Calculated properties

With PBEsol, we obtain for LaAgSb2 (P4/nmm) (at 2 GPa) a single-crystal elastic constant C44 of 43.81 GPa, a Hill-averaged Poisson ratio of 0.291, a polycrystalline longitudinal sound velocity of 3.996 km s⁻¹, a polycrystalline shear wave velocity of 2.171 km s⁻¹ and a ΘD (elastic) of 247.2 K. In the lab, LaAgSb2 (layered tetragonal Sb-square-net structure, P4/nmm) at ambient pressure shows a Debye temperature of 260 K (single crystal, calorimetric, relaxation calorimetry).
Calculations on PtK₂Se₂ (Immm) with evGW0 from PBE yield a smallest direct gap from eigenvalue self-consistent GW0 of 2.98 eV.
Calculations on ordered W₀.₅Mo₀.₅N (Imm2) with PBE yield a volume of 10 Å³ per atom.
With r2SCAN+rVV10, we obtain for rhombohedral perovskite cesium germanium triiodide a volume of 42 Å³ per atom. When it is measured, the volume is 42.79 Å³/atom (293 K, diffraction).
With HSE06, we obtain for ordered Cd₀.₅Hg₀.₅O (P3m1) a calculated energy band gap of 0.0 eV.
With PET-OMAD-S (machine-learned potential), we obtain for LuRbTe₂ (R-3m) a ΔHf of -1.2 eV/atom.
Calculations on nickel chromite (Imma) with r2SCAN+U yield a volume of 10 Å³ per atom. When NiCr2O4 (I41/amd) is measured, the volume is 10.22 Å³/atom (200 K, diffraction).
With PET-OMat-S (machine-learned potential), we obtain for ordered Mg₀.₅Zn₀.₅O (P3m1) a volume of 12 Å³ per atom.
With r2SCAN, we obtain for ZnNi₂B (Cmcm) a modulus of rigidity of 68 GPa and a modulus of elasticity in tension of 181 GPa.
With an independent-particle absorption spectrum (r2SCAN, shifted to HSE06's gap), we obtain for SnInF₃ (P2₁/c) a birefringence Δn at 589 nm of 0.412, an index of refraction n for 589 nm light of 2.18 and a calculated absorption onset offset E_onset − Eg of 0.27 eV.
With r2SCAN, we obtain for Ir₂OsLi₃ (P6₃/mmc) a net magnetization of 0.0 μ_B/atom.
With r2SCAN, we obtain for PtPd₂F₆ (P4₂/mnm) a calculated energy band gap of 0.9 eV.